Computed values

Electrons in TaCsB2O6 (No. 31) was studied in r²SCAN+SOC, where its peak τ-scaled power factor σS²/τ at 300 K under the constraint abs(S) ≥ 100 μV K⁻¹ equals 5.6 ×10¹⁰ W/(m K² s). Holes in Ag2BaSe2 (No. 164) was studied in HSE06+SOC, where its peak τ-scaled power factor σS²/τ at 300 K equals 8.2 ×10¹⁰ W/(m K² s), its peak τ-scaled power factor σS²/τ at 600 K equals 31 ×10¹⁰ W/(m K² s) and its peak τ-scaled power factor σS²/τ at 900 K equals 59 ×10¹⁰ W/(m K² s). Within HSE, FeCO3 (C2/c) is found to have a largest magnitude of the magnetisation integrated over one Fe-centred atomic sphere of 3.50 μB. In experiments on FeCO3 (calcite type, R-3c), the ordered moment is 5 μB (for Fe, neutron diffraction). Within r²SCAN, ErBiO3 (R3c) is found to have a lattice thermal conductivity along the most conductive direction at 300 K (BTE, r2SCAN) of 3.49 W m⁻¹ K⁻¹. A sheet of WS2 (tungsten(IV) sulfide) was studied in WC, where its electron affinity equals 3.71 eV. CdSe(100) [F-43m] on a GaSb(100) [F-43m] substrate, fit 2 was studied in r²SCAN+rVV10, where its valence band step from GaSb to CdSe equals -1.09 eV. AlTaTi2 (No. 63) was studied in r²SCAN, where its elastic modulus c11 equals 213 GPa, its elastic modulus c12 equals 104 GPa, its elastic modulus c13 equals 95.1 GPa, its elastic modulus c22 equals 239 GPa, its elastic modulus c23 equals 77.6 GPa and its elastic modulus c33 equals 274 GPa. Within r²SCAN+rVV10 with HSE06 band edges, Cl_{S} in GaS (gallium monosulfide) (No. 166) is found to have a free-to-bound emission linewidth at 300 K (hole capture in charge state -1) of 0.45 eV. Within MACE-MPA-0 (machine-learned potential), MgCaOS (No. 186) is found to have a ΔHf of -2.29 eV atom⁻¹. Within HSE06+SOC, CdCa2As2 (No. 36) is found to have an a-axis Seebeck coefficient αa (undoped, T = 900 K) of -426 μV K⁻¹, an intrinsic Seebeck coefficient along the b axis at 900 K of -310 μV K⁻¹ and a Seebeck coefficient Sc of the undoped material at 900 K of -434 μV K⁻¹. CuCa3Sr (No. 221) was studied in r²SCAN, where its L* (CIELAB colour) equals 85, its color coordinate a* equals 0.00, its CIELAB yellow-blue coordinate b* equals 5 and its chroma C* equals 5. Within PET-MAD-S 1.6 (machine-learned potential), Fr2KYI6 (Fm-3m) is found to have a volume of 51.8 Å³/atom. Within r²SCAN+rVV10, SbAsSe3 (P21/m) is found to have a me* at 18° from a of 0.17 m0, an electron effective mass along the b axis of 0.43 m0 and an electron m* at 18° relative to the a–b plane normal of 0.62 m0. ZrW2O8 (P213) was studied in r²SCAN, where its elastic modulus c11 equals 155 GPa, its elastic modulus c12 equals 72.1 GPa and its elastic modulus c44 equals 27.5 GPa. As measured, ZrW2O8 (P213) has a C11 of 161.8 GPa (0 K, resonant ultrasound), a C12 of 75.5 GPa (0 K, resonant ultrasound) and a C44 of 27.4 GPa (alpha, cubic, 300 K, resonant ultrasound). Ta6GaSi (Pm-3) was studied in HSE, where its DOS near EF (about ±0.2 eV) equals 1.051 states/eV per atom. AlB2-type scandium diboride (+0.8% equibiaxial strain in (0001)) was studied in PET-OMat-S (machine-learned potential), where its lowest optical phonon frequency at Γ (imaginary shown as negative) equals 404.8 cm⁻¹.